Computed values

Formula & Symmetry & Functional & Result & lab value \\
\hline
Fe$_2$RbS$_3$ & Cmcm & r2SCAN & maximum spin moment within an atomic sphere 3.09 Bohr magnetons; total energy of the lowest non-AM ordering minus that of the lowest AM ordering -2.5 meV per magnetic atom & - \\
NiCuF$_5$ & Immm & r2SCAN+U & maximum spin moment within an atomic sphere 1.68 Bohr magnetons & - \\
FeBiBa$_2$O$_5$ & Cmc2$_1$ & r2SCAN+U & maximum spin moment within an atomic sphere 3.67 Bohr magnetons; total energy of the lowest non-AM ordering minus that of the lowest AM ordering -85 meV per magnetic atom & - \\
Mn$_2$Bi$_3$O$_7$ & Cm & r2SCAN+U & maximum spin moment within an atomic sphere 4.01 Bohr magnetons; average spin splitting in the highest 1 eV of occupied states 0.012 eV; mean spin-splitting energy over the first 1 eV of the unoccupied bands 0.017 eV; total energy of the lowest non-AM ordering minus that of the lowest AM ordering 0.5 meV per magnetic atom & - \\
Zn$_4$FeSc$_5$ & P4/mmm & r2SCAN & maximum spin moment within an atomic sphere 2.40 Bohr magnetons & - \\
IrUSi$_3$ & I4mm & r2SCAN & maximum spin moment within an atomic sphere 2.37 Bohr magnetons & - \\
Fe$_4$Nb$_4$Si$_7$ & I4/mmm & r2SCAN & maximum spin moment within an atomic sphere 1.62 Bohr magnetons; average spin splitting in the highest 1 eV of occupied states 0.044 eV; mean spin-splitting energy over the first 1 eV of the unoccupied bands 0.050 eV; largest transport spin polarization 12 %; total energy of the lowest non-AM ordering minus that of the lowest AM ordering 2.7 meV per magnetic atom & - \\
Mn4ZnInC2 & P-6m2 & r2SCAN & maximum spin moment within an atomic sphere 2.59 Bohr magnetons; average spin splitting in the highest 1 eV of occupied states 0.022 eV; mean spin-splitting energy over the first 1 eV of the unoccupied bands 0.024 eV; largest transport spin polarization 0.0 %; total energy of the lowest non-AM ordering minus that of the lowest AM ordering 8.2 meV per magnetic atom & - \\
Cr3FePd12 & P4/mmm & r2SCAN & maximum spin moment within an atomic sphere 3.60 Bohr magnetons & - \\
In$_2$ZnLa$_4$ & R$\bar{3}$m & r2SCAN & maximum spin moment within an atomic sphere 0.18 Bohr magnetons & - \\
Ir$_4$Cr$_3$W & I4/mmm & r2SCAN & maximum spin moment within an atomic sphere 2.73 Bohr magnetons & - \\
CoNbZr & Imma & r2SCAN & maximum spin moment within an atomic sphere 1.05 Bohr magnetons; total energy of the lowest non-AM ordering minus that of the lowest AM ordering -11 meV per magnetic atom & - \\
Pt$_8$MoV$_2$ & C2/m & r2SCAN & maximum spin moment within an atomic sphere 1.29 Bohr magnetons & - \\
PuAgO$_4$ & C2/m & r2SCAN+U & maximum spin moment within an atomic sphere 1.64 Bohr magnetons & - \\
CuFeSc$_2$C & P4/mmm & r2SCAN & maximum spin moment within an atomic sphere 1.84 Bohr magnetons & - \\
OsRb$_2$Br$_6$ & I4/mmm & r2SCAN+rVV10 & maximum spin moment within an atomic sphere 1.25 Bohr magnetons & - \\
Sc2Ti4O9 & Cc & r2SCAN+U & maximum spin moment within an atomic sphere 0.66 Bohr magnetons; total energy of the lowest non-AM ordering minus that of the lowest AM ordering -1.7 meV per magnetic atom & - \\
MnRbICl$_2$ & P2$_1$/m & r2SCAN+U+rVV10 & maximum spin moment within an atomic sphere 4.32 Bohr magnetons & - \\
SnVTe4 & C2/m & r2SCAN+rVV10 & maximum spin moment within an atomic sphere 1.77 Bohr magnetons & - \\
TiV2As3 & Pmc21 & r2SCAN & maximum spin moment within an atomic sphere 1.49 Bohr magnetons; total energy of the lowest non-AM ordering minus that of the lowest AM ordering -33 meV per magnetic atom & - \\
CuBa$_2$Tl$_2$O$_6$ & I4/mmm & r2SCAN+U & maximum spin moment within an atomic sphere 0.56 Bohr magnetons & - \\
monoclinic PuNa₂SbTe₄ & P2/m & r2SCAN+rVV10 & maximum spin moment within an atomic sphere 4.95 Bohr magnetons & - \\
CuPd$_9$V$_2$ & P4/mmm & r2SCAN & maximum spin moment within an atomic sphere 1.61 Bohr magnetons & - \\
MnCeNaS$_3$ & Pnma & r2SCAN & maximum spin moment within an atomic sphere 3.97 Bohr magnetons; total energy of the lowest non-AM ordering minus that of the lowest AM ordering -35 meV per magnetic atom & - \\
BiGdSr$_4$O$_8$ & P2/m & r2SCAN & maximum spin moment within an atomic sphere 6.84 Bohr magnetons & - \\
Mn5FeRh6 & Immm & r2SCAN & maximum spin moment within an atomic sphere 3.91 Bohr magnetons & - \\
CrTi & P2$_1$/m & r2SCAN & maximum spin moment within an atomic sphere 2.48 Bohr magnetons & - \\
HfInMnS$_3$ & Cmcm & r2SCAN & maximum spin moment within an atomic sphere 3.77 Bohr magnetons & - \\
MnLa$_2$O$_2$Se$_2$ & Cmc2$_1$ & r2SCAN & maximum spin moment within an atomic sphere 4.23 Bohr magnetons; average spin splitting in the highest 1 eV of occupied states 0.006 eV; mean spin-splitting energy over the first 1 eV of the unoccupied bands 0.004 eV; total energy of the lowest non-AM ordering minus that of the lowest AM ordering 0.0 meV per magnetic atom & - \\
CoCaSi$_2$O$_6$ & C2/c & r2SCAN+U & maximum spin moment within an atomic sphere 2.63 Bohr magnetons & ordered moment = 3.3 μB (for Co, neutron powder diffraction) \\
InAgLiF$_6$ & P4$_2$nm & r2SCAN & maximum spin moment within an atomic sphere 0.59 Bohr magnetons; total energy of the lowest non-AM ordering minus that of the lowest AM ordering -11 meV per magnetic atom & - \\
UHg$_3$Cl$_6$ & C2/c & r2SCAN+rVV10 & maximum spin moment within an atomic sphere 1.09 Bohr magnetons & - \\